First-principles data

1. monoclinic Ge1 O4 Ti1 (space group Cc), -1% (100) biaxial strain: HSE12 (remark: without LO-TO splitting) top optical phonon 1061 cm⁻¹
2. rhombohedral F6 Pb1 Pd1 (space group R-3): HSE06 (remark: doubtful: it relaxed to a cell whose proportions differ from the given one's by over 8%; without LO-TO splitting) top optical phonon 576 cm⁻¹
3. tetragonal Ba2 F1 Fe1 O3 (space group P4/nmm): r²SCAN+U (remark: without LO-TO splitting) top optical phonon 577 cm⁻¹
4. tetragonal O2 Sc2 Sn1 (space group I4/mmm): PBEsol (remark: without LO-TO splitting) top optical phonon 623 cm⁻¹
5. HoRe2 (space group P63/mmc): r2SCAN (remark: without LO-TO splitting) top optical phonon 222 cm⁻¹
6. rhombohedral Fe1 Mg2 Nb1 O6 (space group R3): r²SCAN+U (remark: without LO-TO splitting) top optical phonon 775 cm⁻¹
7. orthorhombic Ru2 Ti1 (space group Cmmm): PET-OMat-S (machine-learned potential) (remark: without LO-TO splitting) top optical phonon 240 cm⁻¹
8. orthorhombic Cs2Se (cesium selenide) (space group Fdd2): HSE06 (remark: without LO-TO splitting) top optical phonon 98 cm⁻¹
9. hexagonal ScTe (scandium monotelluride) (space group P63/mmc), +1.6% (0001) biaxial strain, out-of-plane dimension fixed: r2SCAN (remark: without LO-TO splitting) top optical phonon 205 cm⁻¹
10. cubic Ag1 Cu4 La1 (space group F-43m): HSE06 (remark: without LO-TO splitting) top optical phonon 223 cm⁻¹
11. Cs2Na2HgP2 (space group R-3m): BLYP+D3(BJ) (remark: without LO-TO splitting) top optical phonon 329 cm⁻¹
12. cubic Cu3N (copper nitride) (space group Pm-3m): r2SCAN (remark: without LO-TO splitting) top optical phonon 668 cm⁻¹ [experiment: Cu3N (cubic anti-ReO3, Pm-3m): highest zone-centre phonon = 629.1 cm⁻¹ (film, FTIR reflectivity and transmissivity)]
13. rhombohedral Al2 In2 P1 Sb3 (space group R3m), -3% (0001) biaxial strain, out-of-plane dimension fixed: r2SCAN (remark: without LO-TO splitting) top optical phonon 429 cm⁻¹
14. SrC2-II (space group C2/c): PBEsol (remark: without LO-TO splitting) top optical phonon 1872 cm⁻¹ [experiment: SrC2 (I4/mmm): highest zone-centre phonon = 1852 cm⁻¹ (Raman)]
15. monoclinic Be1 Cd2 Mg1 Se4 (space group Pm), in the unit cell of MgCd2BeS4: PBEsol (remark: without LO-TO splitting) top optical phonon 562 cm⁻¹
16. HfGe2Si3N8 (space group Pm): MACE-MPA-0 (machine-learned potential) (remark: without LO-TO splitting) top optical phonon 933 cm⁻¹